First-principles data

When C36H38 (P-1) is calculated with r2SCAN + spin-orbit coupling, the valence spin splitting is 0.00 meV, the valence spin splitting coefficient α is 0.00 eV Å, the conduction spin splitting is 0.00 meV and the conduction spin splitting coefficient α is 0.00 eV Å.

We ran DFT-PBEsol on silver gallium sulfide (Pna21) and found that its calculated smallest direct gap is 1.084 eV. Measurements on AgGaS2 (Pna21) find a band gap of 2.7 eV (nanostructure, 295 K, optical absorption).

We ran r2SCAN+U on CrO4Ti (P21/c) and found that its volume is 10 Å³ per atom.

We ran DFT-r2SCAN on O6Pb2SbY (C2/c) and found that its calculated least direct gap is 3.31 eV and its calculated band gap with spin-orbit coupling is 3.03 eV.

We ran PBE0 on the vacancy–vacancy complex (Vac_Zn–Vac_Zn) in wurtzite zinc oxide (remark: the host may rearrange around v_Zn–v_Zn(0); the host may rearrange around v_Zn–v_Zn(-1)) and found that its transition level above valence band (0/-1) is 1.18 eV.

We ran r2SCAN+rVV10 on K2PtAs2 (Cmcm) and found that its energy above hull is 8 meV/atom, its cohesive energy is 3.41 eV/atom, its density is 5.15 g/cm³ and its formation energy with spin-orbit coupling is -0.581 eV/atom.

When NiO8P2Te (P21/m) is calculated with r2SCAN+U, the electrons per atom (filled shells, Te 5p) is 1.8, the band centre from the valence band top (filled shells, Te 5p) is -5.53 eV, the electrons per atom (filled shells, O 2p) is 5.0 and the band centre from the valence band top (filled shells, O 2p) is -3.15 eV.

We ran DFT-r2SCAN on InRh4Y5 (P4/mmm) and found that its absorption of a small sphere in water (400 to 700 nm) is 21 μm²/μm³ and its absorption of a small sphere in water (700 to 1350 nm) is 6.8 μm²/μm³.

When RbMgBi (P4/nmm) is calculated with r2SCAN+rVV10, the energy above hull is 0.0 meV/atom, the cohesive energy is 2.35 eV/atom, the density is 5.02 g/cm³ and the formation energy with spin-orbit coupling is -0.596 eV/atom.

When a dysprosium antisite on the strontium site (Dy_Sr) in double perovskite DyNbO6Sr2 is calculated with DFT-HSE06 (remark: further charges may be stable; 4f levels left out), the transition level above valence band (+1/0) is 4.44 eV and the transition level below conduction band (+1/0) is 0.43 eV.

When Pt2Mo-type MoNi2 (-4.5% biaxial strain parallel to (001), zero out-of-plane strain) is calculated with DFT-PBEsol, the density of states within about 0.2 eV of the Fermi level is 0.616 states/eV per atom, the mean Fermi velocity is 4.111 10⁵ m/s, the energy relative to the unstrained cell is 102.1 meV/atom and the mean in-plane stress, positive in tension is -34.14 GPa.

When Ba2Fe3O8 (P-1) (at 600 K) is calculated with r2SCAN+U, the median free path (heat carriers) is 10 nm, the median speed (heat carriers) is 2.6 km/s and the median lifetime (heat carriers) is 3.6 ps.